2H-BaMnO3 (P63/mmc) was studied in r²SCAN, where its theoretical bandgap energy equals 2.7 eV.
Within r²SCAN, ULi4S4 (C2/m) is found to have an energy above the ground-state hull of 26 meV atom⁻¹, a cohesive energy of the solid of 4.23 eV per atom, a theoretical density of 3.49 g/cc and a ΔH_f (incl. SOC) of -1.609 eV per atom.
CuFe5O8 (F-43m) was studied in r²SCAN+U, where its fully spin-polarised energy range at the top of the valence band equals 0.26 eV and its E_CBM(opposite spin) − E_CBM equals 0.52 eV.
Ti4GeSi7 (I212121) was studied in r²SCAN, where its SC transition temperature (mu star = 0.10) equals 0.17 K and its SC transition temperature (mu star = 0.16) equals 0.00 K.
Within r²SCAN, Al5RuFe4 (P4/mmm) is found to have a n(Fe 3d) per atom summed over filled states of 6.9, a band center ε_3d − E_F of occupied Fe states of -2.35 eV, a n(Ru 4d) per atom summed over filled states of 7.7, a band center ε_4d − E_F of occupied Ru states of -2.41 eV, a n(Al 3p) per atom summed over filled states of 2.3 and a band center ε_3p − E_F of occupied Al states of -4.03 eV.
Within r²SCAN, AuCo2MnN (P4/mmm) is found to have a V_zz(Mn) of -5.18 ×10²¹ V/m², an electric field gradient asymmetry η at the manganese nucleus of 0.00, a magnitude of C_Q(Mn) of 41.3 MHz, a Mn NQR frequency ν_NQR (highest line) of 12.4 MHz and a V_zz(Co) of 4.11 ×10²¹ V/m².
Within r²SCAN, Sn2BaO3 (Imma) is found to have an energy separation between the two highest valence bands of 0.99 eV.
Within r²SCAN+rVV10 shifted to the HSE06 gap, EuKPS4 (P21/m) is found to have a theoretical absorption onset relative to the band gap of 0.17 eV, a photon energy at which the direct absorption coefficient reaches 10 μm⁻¹ of 2.77 eV, a direct absorption coefficient at 589 nm of 0.00 per μm and a limiting efficiency of a 0.5-micrometre-thick solar cell based on the direct absorption spectrum of 15.4 %.
ordered CdTe0.2S0.8 (I-4m2) was studied in r²SCAN+rVV10, where its Cd–S nearest-neighbor distance equals 2.54 Å and its Cd–Te nearest-neighbor distance equals 2.78 Å.
RhPt6Al (P4/mmm) was studied in r²SCAN, where its resistivity–mean free path product along the worst axis equals 9.91 ×10⁻¹⁶ Ω m² and its current spin polarization equals 14 %.
F-43m GaAs (111)B covered by P63mc CdBr2 (0001) [4H polytype] was studied in r²SCAN+rVV10 with HSE06 band edges, where its valence band offset of CdBr2 with respect to GaAs equals -3.68 eV and its conduction band offset of CdBr2 with respect to GaAs equals -1.10 eV.
Within HSE06, La3CuGeSe7 (P63) is found to have a max. Γ phonon freq. (computed cell) of 306.1 cm-1.
zinc-blende magnesium sulphide was studied in HSEsol, where its theoretical bandgap energy equals 4.5 eV.
Fe2CsS3 (Cmcm) was studied in r²SCAN+rVV10, where its net magnetization equals 0.0 Bohr magnetons per atom.
HgCeI6 (P-31m) was studied in r²SCAN+rVV10, where its V_zz(I) equals 28.7 ×10²¹ V/m², its electric field gradient asymmetry η at the iodine nucleus equals 0.71, its magnitude of C_Q(I) equals 478 MHz and its I NQR frequency ν_NQR (highest line) equals 133 MHz.
Within r²SCAN, RhCdHoO4 (Imma) (remark: 4f levels left out) is found to have an energy above the ground-state hull of 91 meV atom⁻¹ and a theoretical density of 7.85 g/cc.
α-silver orthovanadate was studied in r²SCAN (remark: without LO-TO splitting), where its top zone-centre optical mode equals 819 cm-1. As measured, Ag3VO4 (C2/c) has a highest zone-centre phonon of 822 cm⁻¹ (powder, 295 K, Raman spectroscopy).
Within GGA-PBEsol, K2NiCl5 (I4mm) is found to have an elastic stiffness coefficient c44 of 5.70 GPa, a maximum site-projected spin moment of 0.648 μ_B, a Voigt-Reuss-Hill Poisson ratio ν_VRH of 0.325, a longitudinal wave velocity of the polycrystalline aggregate of 3.104 km s⁻¹, a polycrystalline transverse sound velocity of 1.579 km s⁻¹ and a Debye characteristic temperature from elastic data of 177.1 K.
Within r²SCAN, Sc2Zr3HgB8Bi (P3m1) is found to have a net magnetization of 0.0 Bohr magnetons per atom.
Within r²SCAN, AuAgSrGe (I4/mmm) is found to have a theoretical density of 8.21 g/cc, an E_hull (compound itself excluded from the hull) of 147 meV atom⁻¹, a cohesive energy of the solid of 3.41 eV per atom and a DOS at the Fermi level of 0.26 per eV per atom.
Within r²SCAN+D3(BJ), pyrite-type SiN2 (+1% uniaxial strain along [111]) (remark: without LO-TO splitting) is found to have a top zone-centre optical mode of 1024 cm-1.
Within r²SCAN, ordered Ti3Ga0.25Al0.75 (Pmmm) is found to have an elastic shear modulus of 60.0 GPa, a Young's modulus (Y) of 153 GPa, a Poisson's ratio (μ) of 0.27, a theoretical density of 4.52 g/cc, a hydrostatic bulk modulus of 112 GPa and a universal anisotropy factor A_U of 0.04.
MnFe2Ge (F-43m) was studied in r²SCAN, where its theoretical density equals 7.87 g/cc.
PbSrSSe (R3m) was studied in MN12-SX, where its theoretical minimum direct band gap equals 2.483 eV.
ZnZrBaAs3 (P21/m) was studied in r²SCAN+rVV10, where its average Bader volume of Ba equals 27.4 Å3, its average Bader volume of Zr equals 14.3 Å3, its average Bader volume of Zn equals 14.4 Å3 and its average Bader volume of As equals 31.4 Å3.
Within r²SCAN, Cd2Ge3O8 (C2/m) is found to have a n(O 2p) per atom summed over filled states of 5.1 and an O 2p-band center vs. VBM (occupied states) of -2.73 eV.
ordered GaSb0.25P0.75 (Amm2) (temperature: 300, mass of: Sb, mass: 74.9) was studied in Boltzmann equation in r²SCAN+rVV10, with Sb's mass set to 74.9, where its coherence fraction κ_C/(κ_P + κ_C) at 300 K from r2SCAN BTE calculations with one element's mass modified equals 0.29 %, its four-phonon contribution to the total scattering rate of heat-carrying phonons at 300 K with one element's mass modified (BTE, r2SCAN) equals 9.9 %, its mean free path above which phonons carry half of the heat at 300 K (Boltzmann transport equation, r²SCAN, altered mass for one element) equals 305.2 nm, its r2SCAN phonon thermal conductivity in the a direction at 300 K from Boltzmann transport theory with one element's mass artificially altered equals 35.02 W/(m·K), its κ_L along b at 300 K (r2SCAN, phonon BTE, modified mass for one element) equals 29.79 W/(m·K) and its c-axis lattice thermal conductivity at 300 K from the Boltzmann transport equation in r2SCAN with the atomic mass of one element altered equals 28.87 W/(m·K).
Ni5YGe3 (Pnma) was studied in r²SCAN, at 300 K with vibrations, where its r2SCAN volume at 300 K including vibrational effects equals 13.84 Å³ per atom.
Tm2Cu2In (P4/mbm) was studied in r²SCAN, where its free-carrier plasma energy without interband screening equals 4.25 eV, its minimum Drude plasma frequency over polarization directions equals 3.46 eV, its lowest plasmon excitation energy equals 13.85 eV, its plasmonic figure of merit −ε′/ε″ at 633 nm equals 0.17, its solar absorptance α_s (opaque) equals 39 % and its luminous transmittance of a 10 nm thick film equals 33 %.
Within r²SCAN with HSE06 band edges, the O vacancy (V(O)) in fergusonite lutetium niobate (C2/c) (site 8f at 0.25 0.03 0.79) is found to have a no. of unpaired e⁻ (charge +2) of 0.00, a no. of unpaired e⁻ (charge +1) of 1, a no. of unpaired e⁻ (charge 0) of 0.00 and a no. of unpaired e⁻ (charge -1) of 1.
Nb11W5 (Pm-3m) was studied in r²SCAN, where its free-carrier plasma energy without interband screening equals 7.81 eV, its lowest plasmon excitation energy equals 11.82 eV, its plasmonic figure of merit −ε′/ε″ at 633 nm equals 0.13, its solar absorptance α_s (opaque) equals 32 %, its luminous transmittance of a 10 nm thick film equals 20 % and its avg. Im ε_inter for λ from 800 to 2500 nm equals 18.
Within r²SCAN+SOC, Ni8Fe2Ge (C2/m) is found to have a spin-only magnetisation of 1.00 T.